Simulation summary

We ran r²SCAN+rVV10 on monoclinic C6H6N4O4 (Cc) and found that its volume is 8.8 Å³ per atom. Experimentally, it has a volume of 9.33 Å³/atom (90 K, diffraction).
When tetragonal CaHf2Pt2 (I4/mmm) is calculated with DFT (r2SCAN), the mean Bader charge (Ca) is 1.41 e, the mean Bader charge (Hf) is 1.53 e and the mean Bader charge (Pt) is -2.23 e.
When triclinic AgCoF3 (P-1) is calculated with r²SCAN+U, the elastic constant (C24) is 0.8 GPa, the elastic constant (C25) is -4.1 GPa, the elastic constant (C26) is 0.3 GPa, the elastic constant (C34) is 0.1 GPa, the elastic constant (C35) is -2.1 GPa and the elastic constant (C36) is -1.1 GPa.
When orthorhombic GeNiU (Pnma) is calculated with DFT (r2SCAN), the bulk modulus is 94 GPa.
When orthorhombic Au3CaLa2 (Cmmm) is calculated with DFT (r2SCAN) (remark: metallic, and in good metals electrons carry most of the heat), the bulk over shear modulus is 2.88, the longitudinal sound speed is 3.06 km/s, the transverse sound speed is 1.49 km/s, the mean sound speed is 1.68 km/s, the Debye temperature is 169 K and the minimum lattice thermal conductivity is 0.38 W/(m K).
We ran r²SCAN+SOC on hexagonal AgF (P63/mmc) (remark: The undoped crystal's own electrons and holes change the coefficient by 10 μV/K or more up to 10¹⁹ per cm³ at 300 K, up to 10²⁰ at 600 K and up to 10²¹ at 900 K, and the second set's often at heavier doping and lower temperature too. Those values, of which some even have their sign reversed, hang on the gap, and on giving electrons and holes the same relaxation time. r2SCAN usually makes a gap too narrow. HSE06 gives these bands a gap of 1.43 eV) and found that its undoped Seebeck coefficient with scattering by density of states (300 K) is -243 μV/K, its undoped Seebeck coefficient with scattering by density of states (600 K) is -142 μV/K and its undoped Seebeck coefficient with scattering by density of states (900 K) is -114 μV/K.
We ran hybrid DFT (HSE06) on tetragonal AgS8Y5 (I-4) and found that its computed band gap is 2.56 eV.
When orthorhombic CoSiTb (Pnma) is calculated with DFT (r2SCAN), the mean Bader charge (Tb) is 1.41 e, the mean Bader charge (Co) is -0.64 e and the mean Bader charge (Si) is -0.77 e.
We ran r²SCAN+U on triclinic Bi2NiO8Os (P-1) and found that its quadrupole coupling size (Ni) is 34.1 MHz and its highest NQR line (Ni) is 17.2 MHz.
When MnSi4 (I4/mmm) is calculated with DFT (r2SCAN), the density of states within about 0.4 eV of the Fermi level is 0.349 states/eV per atom, the spin polarisation near the Fermi level is -25.75 %, the highest zone-centre vibration of the computed cell is 442.4 cm⁻¹ and the largest spin moment on one atom is 1.464 μB.
We ran DFT (r2SCAN) on monoclinic Ni2Sc2Zn3 (C2/m) and found that its electrons per atom (filled shells, Sc 3d) is 2.1, its band centre from the Fermi level (filled shells, Sc 3d) is -1.91 eV, its electrons per atom (filled shells, Ni 3d) is 9.0, its band centre from the Fermi level (filled shells, Ni 3d) is -1.87 eV, its electrons per atom (filled shells, Zn 3d) is 9.9 and its band centre from the Fermi level (filled shells, Zn 3d) is -7.48 eV.
When PtAlTaO6 (P42nm) is calculated with DFT (r2SCAN) (remark: signs depend on the cell's orientation), the piezoelectric strain coefficient (d15) is 2.1 pC/N, the piezoelectric strain coefficient (d31) is 0.9 pC/N and the piezoelectric strain coefficient (d33) is -2.2 pC/N.